DFT results

Task: estimate the r2SCAN+rVV10 result for BaS·2H$_2$O [No. 99].
Answer: theoretical density 3.44 g/cm3, energy relative to competing phases -20 meV per atom and E$_{coh}$ 3.98 eV per atom

Task: estimate the r²SCAN result for RuRhAgCu [No. 216].
Answer: N(E) within ~0.2 eV of E$_F$ 0.814 states/eV per atom, average v$_F$ 3.706 10⁵ m/s, spin polarisation in the vicinity of the Fermi level -53.53 % and largest local spin magnetic moment μ$_{spin}$ 1.964 μ_B

Task: estimate the PET-MAD-S 1.6 (machine-learned potential) result for CaMg$_3$S$_4$ [No. 221].
Answer: enthalpy of mixing ΔH$_{mix}$ from the Fm$\bar{3}$m end members CaS and MgS 61.09 meV per atom

Q: What does r²SCAN give for Ni$_3$MoTe$_4$ [No. 215]?
A: The atomic volume is 24 Å3/atom.

Q: What does a symmetry test for piezoelectricity give for tetragonal F6 Rb3 Tb1 [I4/m]?
A: The highest thin-film figure of merit for energy harvesting (e31,f²/ε) is 0.0 GPa, the hydrostatic piezoelectric charge coefficient is 0.0 pC/N, the maximum shear piezoelectric coefficient is 0.0 pC/N and the maximum thickness-shear mode (TSM) coupling k² is 0.0 %.

Q: What does PBEsol give for Th3InC [Pm-3m]?
A: The atomic volume is 25 Å3/atom.

Task: estimate the HSE06 with spin-orbit coupling result for kesterite-type ZnAg₂GeS₄.
Answer: calculated E$_{gap}$ 2.1 eV
When ZnAg2GeS4 (tetragonal, I-42m) is measured, the band gap is 2.5 eV.

Task: estimate the r²SCAN result for Ba2Pd12In5 [R-3m].
Answer: theoretical density 9.57 g/cm3, E$_{coh}$ 3.92 eV per atom and density of states at the Fermi energy 0.32 per eV per atom

Task: estimate the HSE06 result for K$_2$TeSe$_2$ [No. 44].
Answer: calculated E$_{gap}$ 1.3 eV

Q: What does HSE06 give for BaNd$_2$CuO$_5$ [No. 127] (remark: 4f levels left out)?
A: The calculated direct band gap is 3.85 eV.

Q: What does PBE give for Mo [Im-3m]?
A: The atomic volume is 16 Å3/atom.
As measured, it has a volume of 15.57 Å³/atom (diffraction).

Task: estimate the Quantum ESPRESSO (PBE, equivalent core) result for the Br–Si–O–Si(O)–H dimer structure.
Answer: ΔE$_B$(O 1s) -0.46 eV and shift in 2p binding energy of the Si atom on the left 1.61 eV

Q: What does r2SCAN with independent particles and HSE06's gap, where absorption reaches 1 per μm give for ReAlSi [No. 129] (gap: HSE06, wavelength: 589, thickness: 500) (remark: by direct transitions alone, 0.64 eV above the indirect gap)?
A: The E(α = 1 μm⁻¹) is 1.66 eV.

Q: What does PET-OMAD-S (machine-learned potential) give for In4Sb3N [P-43m]?
A: The atomic volume is 29 Å3/atom.

Task: estimate the HSE06+D3 result for CuBr-IV [P4/nmm].
Answer: magnetization M 0.0 Bohr magnetons per atom

Task: estimate the r²SCAN result for CuNi$_2$O$_4$ [No. 10].
Answer: theoretical density 5.77 g/cm3, energy relative to competing phases 55 meV per atom and E$_{coh}$ 4.46 eV per atom